With r²SCAN, we obtain for Rb4SnO4 (No. 19) a computed minimum direct band gap of 3.01 eV.
Calculations on C9H12N4S2 (Fdd2) with HSE06 yield a computed minimum direct band gap of 4.23 eV and a computed band gap with SOC of 4.18 eV.
Calculations on Ba2ZrO4 (No. 55) with HSE06 yield a computed minimum direct band gap of 4.56 eV and a computed band gap with SOC of 4.46 eV.
Calculations on TlMoF4 (No. 15) with r2SCAN+U yield a computed minimum direct band gap of 3.69 eV and a computed band gap with SOC of 3.56 eV.
With HSE06, we obtain for LiTl3Mn2Cl8 (No. 164) a computed minimum direct band gap of 4.86 eV and a computed band gap with SOC of 4.41 eV.
With r2SCAN+U+rVV10, we obtain for CrRuCl6 (No. 146) a computed minimum direct band gap of 0.59 eV.
Calculations on monoclinic cesium hydrogen sulfate with HSE06 yield a computed minimum direct band gap of 7.44 eV and a computed band gap with SOC of 7.44 eV.
Calculations on Cs6NiSi2S8 (No. 2) with r2SCAN+rVV10 yield a computed minimum direct band gap of 1.47 eV.
Calculations on SiO2 (I-43m) with r²SCAN yield a computed minimum direct band gap of 6.68 eV. In experiments on SiO2 (P42/mnm), the optical gap is 8.75 eV (single crystal, 290 K, optical absorption threshold).
With HSE06, we obtain for K2NaRhCl6 (No. 164) a computed minimum direct band gap of 3.48 eV and a computed band gap with SOC of 3.41 eV.
With HSE06, we obtain for MgAlNpO6 (No. 163) a computed minimum direct band gap of 2.64 eV, a computed band gap with SOC of 2.39 eV and a computed Eg^dir (with SOC) of 2.39 eV.
With r2SCAN+U, we obtain for Lu2CrSbO7 (No. 74) a computed minimum direct band gap of 2.68 eV.